| Compound | Symmetry | Case | expt. | Theory | Result |
|---|---|---|---|---|---|
| Bi (0001) bonded to BAs (110) (zinc blende type) | - | - | - | r2SCAN+rVV10 with HSE06 band edges | electron barrier 1.29 eV |
| Ca$_{2}$La$_{3}$Nb$_{3}$O$_{14}$ | P1 | - | - | r2SCAN with the gap of HSE06, with independent particles | film's extinction coefficient k at 193 nm 1.17; film's refractive index n at 193 nm 2.33 |
| B$_{2}$Ca$_{2}$O$_{5}$ | P2$_{1}$/c | - | - | DFT-r2SCAN | electron Frohlich coupling 2.49; electron polaron binding 170 meV; electron polaron mass 0.88 m_e; mean longitudinal polar phonon 66 meV |
| Ga$_{9}$Ni$_{2}$Y$_{3}$ | Immm | - | - | DFT-r2SCAN | interband ε2 (0.5 eV) 42; interband ε2 (0.75 eV) 35; interband ε2 (1 eV) 33; interband ε2 (1.25 eV) 34; interband ε2 (1.5 eV) 27; interband ε2 (2 eV) 25 |
| AgInSeTe(110) surface | Cc | outermost layer Te, subsurface In, from the bulk band edges | - | DFT-HSE06 | surface ionization energy 5.7 eV |
| Pd$_{3}$Te$_{4}$ | C2/m | neutral Pd vacancy defect (8-fold site), periodic cell with 28 atoms | - | DFT-HSE06 | density of states within about 0.4 eV of the Fermi level 0.434 states/eV per atom |
| C3H6N8 | P-1 | at 4 GPa | C3H6N8 (P-1) at ambient pressure: volume = 8.57 Å³/atom (150 K, diffraction) | PET-OMat-S+D3(BJ) (machine-learned potential) | volume 8 Å³/atom |
| K2NaLuP2 | Ibam | - | - | r2SCAN+rVV10 | band centre from the valence band top (filled shells, P 3p) -1.14 eV |
| In2WO4 | P-3m1 | In 3d core level, reference: indium, in space group 139 | - | DFT-r2SCAN | binding energy from the valence band top 444.32 eV; binding energy shift 0.42 eV; initial state part of the shift -1.28 eV; screening part of the shift 1.70 eV |
| Ba$_{8}$BiBr$_{4}$Sb$_{3}$ | R$\bar{3}$m | - | - | r2SCAN+rVV10 | quadrupole coupling size (Sb) 80.0 MHz; highest NQR line (Sb) 24.0 MHz |
| C$_{2}$FrNiO$_{6}$ | R$\bar{3}$ | - | - | r2SCAN+U | field gradient Vzz (C) 2.94 ×10²¹ V/m²; field gradient's asymmetry (C) 0.00; field gradient Vzz (O) 10.5 ×10²¹ V/m²; field gradient's asymmetry (O) 0.49; quadrupole coupling size (O) 6.47 MHz; highest NQR line (O) 1.86 MHz |
| Ni3Pd2Se8 | C2/m | - | - | DFT-r2SCAN | reflectance (450 nm) 55 %; reflectance (550 nm) 57 %; reflectance (633 nm) 56 %; reflectance (650 nm) 57 % |
| Au$_{3}$TaTe$_{4}$ | P$\bar{4}$3m | - | - | r2SCAN+rVV10 | mean electron mass 1.40 m_e |
| Cd3PI2Br | Pm | - | - | r2SCAN+rVV10 | theoretical least direct gap 1.68 eV; theoretical band gap with spin-orbit coupling 1.64 eV |
| C$_{20}$H$_{36}$N$_{6}$NiS$_{2}$ | P$\bar{1}$ | - | - | DFT-HSE06 | theoretical band gap 3.7 eV |
| Mg$_{3}$MnTe$_{4}$ | P$\bar{3}$m1 | - | - | r2SCAN+rVV10 | strongest infrared line 182 cm⁻¹; strength of the strongest infrared line 1845 km/mol per formula unit; strength per volume of all the infrared lines 16.90 km/mol per Å³; share of the strongest infrared line in the strength of all 53 %; highest vibration at Γ, without the longitudinal shift 303 cm⁻¹ |
| Mg2InPN4 | Pmn21 | at 300 K | - | DFT-r2SCAN | lattice thermal conductivity 31 W/(m K); isotopically pure lattice thermal conductivity 31 W/(m K); lattice thermal conductivity in 100 nm grains 9.7 W/(m K); lattice thermal diffusivity 13 mm²/s; isochoric heat capacity 2.31 MJ/(m³ K); heat capacity weighted anharmonic linewidth percent of frequency 0.58 |
| GaLiS$_{2}$ | Pna2$_{1}$ | - | - | the RPA on formation and cohesion (on r2SCAN's orbitals) | cohesive energy by the RPA 3.63 eV per atom; formation energy by the RPA -1.23 eV per atom |
| MgScGaS4 | Pnma | - | - | DFT-r2SCAN | static permittivity 12 |
| ordered LaAlSe$_{0.5}$S$_{1.5}$ | Pm | - | - | DFT-r2SCAN | highest zone-centre vibration of the computed cell 404.7 cm⁻¹ |
| Sr2Au3Ge | R-3m | +1.5% biaxial strain in the (0001) plane | - | DFT-HSE06 | lowest optical phonon at the zone centre (negative if imaginary) 33.92 cm⁻¹ |
| Nb$_{3}$Ta$_{4}$ | P6/mmm | - | - | WC | density of states within about 0.4 eV of the Fermi level 1.007 states/eV per atom |
| Sr2O(CN2) | R-3m | N on O's site | - | r2SCAN with HSE06 band edges | zero phonon line (electron capture at charge 0) 2.77 eV; relaxation energy (electron capture at charge 0) 0.81 eV; mean phonon energy (electron capture at charge 0) 43 meV; emission peak if radiative (electron capture at charge 0) 1.96 eV |
| BaAu4Sn4 | C2/m | - | - | DFT-r2SCAN | absorption of a small sphere in water (400 to 700 nm) 18 μm²/μm³; absorption of a small sphere in water (700 to 1350 nm) 4.5 μm²/μm³ |